Laboratory data

- Na2SiO3 (Cmc21, 24 atoms per cell, diffraction): conventional cell volume (experimental) 302 Å³, or 12.58 Å³ per atom
- MnHgSb2H18C6Se5N4 (P-1, 74 atoms per cell, 296 K, diffraction): conventional cell volume (experimental) 941.7 Å³, or 12.73 Å³ per atom
- UTeAs (I4/mmm, Z = 4, diffraction): conventional cell volume (experimental) 296.9 Å³, or 24.74 Å³ per atom
- Ta2Cd2O7 (Fd-3m, 88 atoms per cell, diffraction): conventional cell volume (experimental) 1118 Å³, or 12.71 Å³ per atom
- Zr3Al2 (P42/mnm, Z = 4): conventional cell volume (experimental) 407.6 Å³, or 20.38 Å³ per atom
- LaCuO3 (P4/mmm, 5 atoms per cell, diffraction): conventional cell volume (experimental) 57.94 Å³, or 11.59 Å³ per atom
- CuFeS2 (chalcopyrite, I-42d, Z = 4): conventional cell volume (experimental) 290.5 Å³, or 18.16 Å³ per atom
- Pu2Co (Fe2P (C22) type, P-62m, 9 atoms per cell, Co-rich limit): conventional cell volume (experimental) 190.4 Å³, or 21.15 Å³ per atom